{"formula": "NaCu2NbS4", "sg": "Ama2", "xc": "r2SCAN", "crystallographic density D_x [g cm⁻³]": 3.22}
{"formula": "V on InGaP2(001)", "xc": "r2SCAN with HSE06 band edges", "remark": "this method failed a lab check: a barrier's change between two contacts on one III–V crystal; this method failed a lab check: a barrier's change between two nitrides or other such compounds on Si or Ge", "Schottky barrier to the conduction band [eV]": 0.91, "Schottky barrier to the valence band [eV]": 0.82}
{"formula": "BaSc2Te4", "sg": "Pnma", "case": "Ba vacancy defect (Vac_Ba)", "xc": "r2SCAN+rVV10 with HSE06 band edges", "E(−/0) - E_VBM [eV]": 0.02, "E_CBM - E(−/0) [eV]": 1.02, "E(2−/−) - E_VBM [eV]": 0.08, "E_CBM - E(2−/−) [eV]": 0.96}
{"formula": "GeRhSe", "sg": "P21", "xc": "r2SCAN", "bandgap pressure coefficient α_P [meV/GPa]": 3.9, "calculated ∂E_g/∂(ln V) [eV]": -0.51, "calculated slope of the minimum direct gap vs. ln(V/V_0) [eV]": -0.93, "B [GPa]": 129}
{"formula": "Cu2Nd2O5", "sg": "Pbam", "xc": "r2SCAN", "remark": "4f levels left out", "calculated lowest direct bandgap [eV]": 1.11}
{"formula": "Sc2CrFe3", "sg": "P63/mmc", "case": "neutral Fe vacancy, Fe-rich", "xc": "r2SCAN", "formation energy of the unrelaxed defect [eV]": 2.37, "change in net magnetisation [μ_B]": -3.1}
{"formula": "AuCIrSr2", "sg": "P4/mmm", "xc": "r2SCAN", "ρλ figure of merit along the worst transport axis [×10⁻¹⁶ Ω m²]": 62.0}
{"formula": "N4SiSnZn2", "sg": "Pmn21", "case": "free carriers (electrons)", "xc": "r2SCAN+SOC", "peak relaxation-time-normalized power factor at 300 K [×10¹⁰ W/(m K² s)]": 1.9, "peak relaxation-time-normalized power factor at 600 K [×10¹⁰ W/(m K² s)]": 5.2, "peak relaxation-time-normalized power factor at 900 K [×10¹⁰ W/(m K² s)]": 9.4}
{"formula": "MnVF5", "sg": "C2/c", "case": "(001) surface, ending in half a plane of MnF over F, from the bulk band edges", "xc": "HSE06", "E_vac − E_VBM [eV]": 7.4}
{"formula": "hexagonal InN(10-10)/orthorhombic Si2N2O(100)", "xc": "r2SCAN+rVV10", "shortest nearest-neighbor distance across the interface [Å]": 1.70}
{"formula": "C9H11NO6S", "sg": "P-1", "xc": "r2SCAN+rVV10", "energy above the hull (EAH) [meV per atom]": 162, "atomization energy per atom [eV/atom]": 4.81, "crystallographic density D_x [g cm⁻³]": 1.73}
{"formula": "CoInZr(30-32) slab", "sg": "P-62m", "xc": "r2SCAN", "work function φ [eV]": 4.1}
{"formula": "AlAs on GaAs(001) with F incorporated interstitially at the interface", "case": "1.56×10¹⁴ atoms/cm²", "xc": "r2SCAN", "segregation energy from bulk GaAs [eV]": -0.80, "segregation energy from bulk AlAs [eV]": -0.12, "solute energy within AlAs referenced to that within GaAs [eV]": -0.68}
{"formula": "AsMo2P", "sg": "Imm2", "case": "cell parameters taken from Ta2AsP", "xc": "HSE06", "DOS within ~0.2 eV of E_F [states/eV per atom]": 0.499, "Fermi-surface average of v_F [10⁵ m/s]": 4.445}
{"formula": "As2Ba6NSe", "sg": "P21/c", "xc": "r2SCAN+rVV10", "partial DOS of Ba 5d states at E_F per eV and Ba atom": 0.30, "partial DOS of As 4s states at E_F per eV and As atom": 0.013, "partial DOS of As 4p states at E_F per eV and As atom": 0.087, "partial DOS of N 2p states at E_F per eV and N atom": 0.043, "partial DOS of Se 4p states at E_F per eV and Se atom": 0.043}
{"formula": "Br3Rh", "sg": "C2/m", "case": "hole transport", "xc": "r2SCAN+SOC", "remark": "The undoped crystal's own electrons and holes change the coefficient by 10 μV/K or more up to 10¹⁸ per cm³ at 900 K, and the second set's often at heavier doping and lower temperature too. Those values hang on the gap, and on giving electrons and holes the same relaxation time. r2SCAN usually makes a gap too narrow. HSE06 gives these bands a gap of 2.49 eV", "peak relaxation-time-normalized power factor at 300 K [×10¹⁰ W/(m K² s)]": 14, "peak relaxation-time-normalized power factor at 600 K [×10¹⁰ W/(m K² s)]": 18, "peak relaxation-time-normalized power factor at 900 K [×10¹⁰ W/(m K² s)]": 18}
{"formula": "K2O4PmY", "sg": "P2/m", "xc": "r2SCAN shifted to the HSE06 gap", "refractive index at 589 nm normal to the ab plane": 1.79, "refractive index along the b axis at 589 nm": 1.87, "refractive index at 589 nm for light polarized along a": 1.87}
{"formula": "Ti3TaSn2", "sg": "P-3m1", "xc": "r2SCAN", "remark": "metallic, and in good metals electrons carry most of the heat", "electronic heat conductivity λ_e at 300 K by the Wiedemann–Franz–Lorenz law [W/m·K]": 9.8, "Pugh's ratio B/G": 2.24, "longitudinal sound velocity v_L [km/s]": 4.88, "transverse speed of sound [km/s]": 2.58, "mean acoustic wave velocity [km/s]": 2.88, "θ_D [K]": 326, "lower limit of lattice thermal conductivity [W/m·K]": 0.81}
{"formula": "MnMoSb", "sg": "F-43m", "xc": "r2SCAN", "partial DOS of Mo 4d states at E_F per eV and Mo atom": 0.18, "partial DOS of Mn 3d states at E_F per eV and Mn atom": 0.30, "partial DOS of Sb 5s states at E_F per eV and Sb atom": 0.001, "partial DOS of Sb 5p states at E_F per eV and Sb atom": 0.031}
{"formula": "BiO5PV", "sg": "P-1", "xc": "r2SCAN+U", "second-order elastic constant C45 [GPa]": 20.4, "second-order elastic constant C46 [GPa]": 2.4, "second-order elastic constant C56 [GPa]": 11.4}
{"formula": "Ge2PdY3Zn3", "sg": "P-62m", "xc": "r2SCAN", "formation energy per atom [eV/atom]": -0.8}
{"formula": "I4/mmm ZrAl3(101) on Fm-3m CoSi2(110)", "xc": "r2SCAN+rVV10", "ideal work of separation [J/m2]": 3.16, "shortest nearest-neighbor distance across the interface [Å]": 2.23, "contact potential across the interface [eV]": -0.750}
{"formula": "monolayer α-In2Se3 (octahedral In down) on Al(110)", "xc": "r2SCAN+rVV10 with HSE06 band edges", "remark": "the sheet didn't stay whole; this method failed a lab check: a barrier's change between two contacts, against spectra", "Schottky barrier to the conduction band [eV]": -0.317, "Schottky barrier to the valence band [eV]": 1.855}
{"formula": "ScAl3O6", "sg": "R3", "xc": "HSE06", "volume [Å³/atom]": 9}
{"formula": "C15H14Cl2", "sg": "P-1", "xc": "r2SCAN+rVV10", "minimum carbon–hydrogen bond distance d_min [Å]": 1.08, "closest C–C contact distance [Å]": 1.21, "minimum carbon–chlorine bond distance d_min [Å]": 1.81}
{"formula": "chalcopyrite AgAlS2", "sg": "I-42d", "case": "-1.2% (110) biaxial strain", "xc": "r2SCAN", "volume [Å³/atom]": 21, "measured": "unstrained AgAlS2 (I-42d): volume 20.80 Å³/atom (diffraction)"}
{"formula": "Ge7La3Mn2", "sg": "Cmmm", "xc": "r2SCAN", "mean atoms-in-molecules (AIM) basin volume for La [Å3]": 22.1, "mean atoms-in-molecules (AIM) basin volume for Mn [Å3]": 14.1, "mean atoms-in-molecules (AIM) basin volume for Ge [Å3]": 23.2}
{"formula": "amorphous ZrO2", "case": "Te on Zr's site, mean over sites, Fermi level at the valence band's top, against trigonal Te and ω-Zr", "xc": "r2SCAN", "remark": "the same calculation in HSE06 failed its lab check; a learned potential made the glass", "E_f (q = +2) [eV]": 5.56, "E_f (q = +1) [eV]": 7.37, "E_f (q = 0) [eV]": 8.37, "E_f (q = -1) [eV]": 11.94}
{"formula": "CrPt6Y", "sg": "P4/mmm", "xc": "r2SCAN", "magnetic moment per atom [μB/atom]": 0.0}
{"formula": "Ni3Cu", "sg": "P63/mmc", "xc": "r2SCAN", "modulus of rigidity (G) [GPa]": 82.7, "Young's modulus E [GPa]": 219, "negative ratio of transverse to axial strain": 0.32, "crystallographic density D_x [g cm⁻³]": 9.27, "B [GPa]": 205, "universal elastic anisotropy index": 0.40}
{"formula": "Ag3In2Sn", "sg": "Cmcm", "xc": "r2SCAN", "mean atoms-in-molecules (AIM) basin volume for Ag [Å3]": 21.0, "mean atoms-in-molecules (AIM) basin volume for In [Å3]": 22.0, "mean atoms-in-molecules (AIM) basin volume for Sn [Å3]": 24.5}
{"formula": "glassy As13Se48Te39", "xc": "r2SCAN+rVV10", "remark": "a learned potential made the glass; this method failed its lab check; its conductivities tend to be low", "AF thermal conductivity at 300 K [W/m·K]": 0.143, "thermal diffusivity D at T = 300 K [mm²/s]": 0.115}